formula; space group; case; observed; functional; remark; formation energy [eV/atom]
Pb2MnO4; P-42_1c, #114; -; -; revTPSS; -; -1.4
Ca2BiTaO6; Cmc2_1, #36; -; -; r2SCAN; -; -2.8
NbMoAl6; Cmmm; -; -; HSE06; doubtful: it includes the strain energy of another functional's geometry; -0.4
SrAg2S2; I4/mmm; -; -; PBEsol; -; -0.8
Zr2VAl3; R-3m, #166; -; -; r2SCAN; -; -0.5
Ti3AlCo4; Im-3m; -; -; r2SCAN; -; -0.5
CaMn2O4 marokite; -; -; -; r2SCAN+U; -; -2.5
Th2FeC2; I4/mmm, #139; -; -; r2SCAN; -; -0.4
Zn4Al13O22(NO2)2F; P-1, #2; -; -; r2SCAN+rVV10; -; -2.7
Cs3KOBr2; Immm, #71; -; -; r2SCAN+rVV10; -; -1.7
AgAuPa2N4; R-3m, #166; -; -; HSE06; -; -1.1
Hg2Pb2SSe3; P3m1, #156; -; -; PBEsol; -; -0.3
V2RuPt; Pmmm, #47; 3:3 superlattice; -; r2SCAN; -; -0.4
LiAu2; Cmcm, #63; -; -; r2SCAN; -; -0.4
Ag2SO4; I-42m; -; Ag2SO4 (Fddd): formation enthalpy -716 kJ/mol (298.15 K, evaluated thermochemical table); r2SCAN; -; -1.0
Nb6BiSb; Pm-3; -; -; PET-OMAD-S (machine-learned potential); -; -0.2
Sn2SSeTe2; P3m1, #156; -; -; rVV10; -; -0.2
MnRh6Zn; P4/mmm, #123; -; -; r2SCAN; -; -0.2
HfTiSi; Ima2, #46; -; -; PET-OMat-S (machine-learned potential); -; -0.7
Sn4Pb; P-3m1, #164; -; -; PBEsol; -; 0.0
La2RhZn3Ga4; P-4m2; -; -; r2SCAN; -; -0.6
L12 YPt3; Pm-3m, #221; -; formation enthalpy -347.6 kJ/mol (direct synthesis calorimetry); r2SCAN+rVV10; -; -1.1
CeClF2; Cmcm, #63; -; -; r2SCAN+U; -; -3.9
TiIr2; Immm, #71; -; -; r2SCAN; -; -0.6